{"formula": "C8H12N4", "sg": "P-1, #2", "case": "+2.4% uniaxial strain along [001]", "xc": "HSE06+BSE", "binding energy E_bind of the lowest momentum-direct exciton [eV]": 3.691}
{"formula": "LiCa2AgCl6", "sg": "R3, #146", "case": "at 1 GPa", "xc": "HSE06+BSE", "binding energy E_bind of the lowest momentum-direct exciton [eV]": 1.351, "reflectance (589 nm) [%]": 9.220, "real part of the complex refractive index at 589 nm": 1.872}
{"formula": "SrMnSO6", "sg": "P312, #149", "xc": "evGW0+BSE", "binding energy E_bind of the lowest momentum-direct exciton [eV]": 1.771, "refractive index at 589 nm including excitonic effects": 2.065}
{"formula": "zircon (ZrSiO4)", "case": "+2% biaxial strain in the (110) plane, other dimensions held", "xc": "HSE06+BSE", "binding energy E_bind of the lowest momentum-direct exciton [eV]": 0.891, "lowest dipole-allowed exciton energy [eV]": 5.627, "refractive index at 589 nm including excitonic effects": 2.046, "experiment": "unstrained ZrSiO4 (zircon, I41/amd): refractive index 1.925 (at 589 nm)"}
{"formula": "B4CO4", "sg": "I-4, #82", "xc": "G0W0+BSE", "binding energy E_bind of the lowest momentum-direct exciton [eV]": 0.534, "lowest dipole-allowed exciton energy [eV]": 8.001, "refractive index at 589 nm including excitonic effects": 1.861}
{"formula": "SiH8", "sg": "I-4m2, #119", "case": "at 0.5 GPa", "xc": "G0W0+BSE", "binding energy E_bind of the lowest momentum-direct exciton [eV]": 2.400, "lowest dipole-allowed exciton energy [eV]": 8.801, "refractive index at 589 nm including excitonic effects": 1.522}
{"formula": "SnO2", "sg": "Ama2, #40", "xc": "HSE06+BSE", "binding energy E_bind of the lowest momentum-direct exciton [eV]": 1.167, "lowest dipole-allowed exciton energy [eV]": 2.973, "refractive index at 589 nm including excitonic effects": 1.865, "experiment": "SnO2 (rutile, P42/mnm): exciton binding energy 0.033 eV (single crystal, 1.3 K, Rydberg of series n = 2 to 5, exciton absorption series), refractive index 2.006"}
{"formula": "SO2", "sg": "Aea2", "case": "+2% uniaxial strain along [010]", "xc": "G0W0+BSE", "binding energy E_bind of the lowest momentum-direct exciton [eV]": 4.155, "lowest dipole-allowed exciton energy [eV]": 3.518, "refractive index at 589 nm including excitonic effects": 1.509, "experiment": "SO2 (Aea2): refractive index 1.48 (film, at 670 nm, 85 K, two-angle laser interferometry)"}
{"formula": "RbMgCrBr6", "sg": "P312, #149", "xc": "HSE06+BSE", "binding energy E_bind of the lowest momentum-direct exciton [eV]": 2.876, "lowest dipole-allowed exciton energy [eV]": 2.117}
{"formula": "AlSCl", "sg": "P-1, #2", "xc": "HSE06+BSE", "binding energy E_bind of the lowest momentum-direct exciton [eV]": 0.880, "lowest dipole-allowed exciton energy [eV]": 4.545, "refractive index at 589 nm including excitonic effects": 2.008}
{"formula": "scheelite-type CaMoO4", "sg": "I41/a", "case": "+1% biaxial strain in the (110) plane, other dimensions held", "xc": "HSE06+BSE", "binding energy E_bind of the lowest momentum-direct exciton [eV]": 1.482, "lowest dipole-allowed exciton energy [eV]": 3.941, "refractive index at 589 nm including excitonic effects": 2.065, "experiment": "unstrained CaMoO4 (powellite, tetragonal, I41/a): refractive index 1.974 (at 589 nm)"}
{"formula": "TiO2", "sg": "Fd-3m", "xc": "G0W0+BSE", "binding energy E_bind of the lowest momentum-direct exciton [eV]": 1.030, "lowest dipole-allowed exciton energy [eV]": 4.731, "refractive index at 589 nm including excitonic effects": 1.833, "experiment": "TiO2 (phase not stated): refractive index 2.45 (at 4300 nm); TiO2 (rutile, P42/mnm): exciton binding energy 6 meV"}